DFT results

PET-OMAD-S (machine-learned potential) run on Ru2MoNi (P-6m2) finished: volume per atom = 13.2 Å³/atom
r2SCAN+rVV10 run on Cu1 Ge1 I3 (#182) finished: volume per atom = 30.5 Å³/atom
GGA-PBE run on ordered Mg0.5Cd0.5Se (#160) finished: volume per atom = 28.2 Å³/atom
GGA-PBEsol run on ordered Ga0.5Al0.5N (#115) finished: volume per atom = 10.9 Å³/atom
rev-vdW-DF2 run on ordered Na0.75Li0.25Cl (#221) finished: volume per atom = 21.4 Å³/atom
GGA-PBE run on rock-salt magnesium sulfide (#225), -1.5% strain applied along the [110] axis finished: volume per atom = 17.7 Å³/atom [observed: unstrained MgS (Fm-3m): volume = 17.61 Å³/atom (diffraction)]
PET-OMAD-S (machine-learned potential) run on chalcopyrite CuGaTe2 (I-42d) finished: volume per atom = 26.9 Å³/atom
r2SCAN+rVV10 run on mercuric fluoride (HgF2) (#164) finished: volume per atom = 14.0 Å³/atom [observed: HgF2 (Fm-3m): volume = 14.17 Å³/atom (diffraction)]
r2SCAN+U run on FeOsF6 (P-1) finished: volume per atom = 13.1 Å³/atom
GFN1-xTB (tight binding) run on zinc-blende BP (F-43m), +0.8% uniaxial strain along [001] finished: volume per atom = 12.0 Å³/atom [observed: unstrained BP (F-43m): volume = 11.68 Å³/atom (diffraction)]
HSEsol run on cesium germanium trichloride (CsGeCl3) (#36) finished: volume per atom = 34.0 Å³/atom
GGA-PBEsol run on Al3 Ir1 Ni1 Pt1 (#99) finished: volume per atom = 13.1 Å³/atom
MACE-MPA-0 (machine-learned potential) run on Ag3 Sn1 (#221) finished: volume per atom = 19.6 Å³/atom [observed: Ag3 Sn1 (Pmmn): volume = 18.49 Å³/atom (diffraction)]
r²SCAN run on H6 Ru1 Sr1 Zn1 (#160) finished: volume per atom = 10.8 Å³/atom
PET-OMat-S (machine-learned potential) run on ordered In0.5Al0.5P (#115) finished: volume per atom = 23.4 Å³/atom
GGA-PBEsol run on ordered Sc0.5In0.5N (#156) finished: volume per atom = 14.7 Å³/atom
GGA-PBEsol run on cristobalite-type boron phosphate, ε_biax = +1% in the (100) plane finished: volume per atom = 10.9 Å³/atom [observed: unstrained BPO4 (I-4): volume = 10.38 Å³/atom (diffraction)]
r²SCAN run on Al3 Sr1 (#63) finished: volume per atom = 23.9 Å³/atom
GGA-PBEsol run on alpha-beryllium oxide, 12 GPa finished: volume per atom = 6.6 Å³/atom [observed: BeO (P63mc) at ambient pressure: volume = 6.90 Å³/atom (diffraction)]
r2SCAN+D3 run on Ba1 Ga1 H1 Si1 (#156) finished: volume per atom = 20.4 Å³/atom [observed: volume = 21.11 Å³/atom (diffraction)]
GGA-PBE run on In2 Ir1 Rh1 (#123) finished: volume per atom = 17.1 Å³/atom
r2SCANh run on tantalum borate (TaBO4) (#141) finished: volume per atom = 8.8 Å³/atom [observed: volume = 8.82 Å³/atom (diffraction)]
GGA-PBE run on Ba2 Pb1 (#129) finished: volume per atom = 47.1 Å³/atom
LAK run on Al2 As3 B1 (#119) finished: volume per atom = 20.3 Å³/atom